According to DFT (PBEsol), CdCN2 (space group No. 12) has an α_V/3 (300 K) of 10.26 10⁻⁶/K, a Grüneisen parameter at 300 K of 1.255, a C_p at 300 K of 70.76 J/(mol K) and a S at 298.15 K of 84.52 J/(mol K). At the DFT (PBEsol) level, ordered Hf0.25Zr0.75H2 (space group No. 139) shows an α_V/3 (300 K) of 5.472 10⁻⁶/K, a Grüneisen parameter at 300 K of 1.266, a C_p at 300 K of 29.580 J/(mol K) and a S at 298.15 K of 35.34 J/(mol K). According to PET-OMAD-S (machine-learned potential), YLaP2 (space group No. 123) has an α_V/3 (300 K) of 17.26 10⁻⁶/K, a Grüneisen parameter at 300 K of 2.378, a C_p at 300 K of 97.56 J/(mol K) and a S at 298.15 K of 133.08 J/(mol K). Experimentally, BiVO4 (monoclinic, C2/c) has a linear thermal expansion coefficient of 4.664 10⁻⁶/K (ceramic, 298 to 508 K, dilatometry). According to r2SCAN meta-GGA, tetragonal zircon BiVO4 (space group I41/amd) has an α_V/3 (300 K) of 8.274 10⁻⁶/K, a linear thermal expansivity normal to the c-axis at 300 K of 5.679 10⁻⁶/K, a CTE ∥ c at 300 K of 13.46 10⁻⁶/K, a Grüneisen parameter at 300 K of 1.356, a C_p at 300 K of 116.70 J/(mol K) and a S at 298.15 K of 143.10 J/(mol K).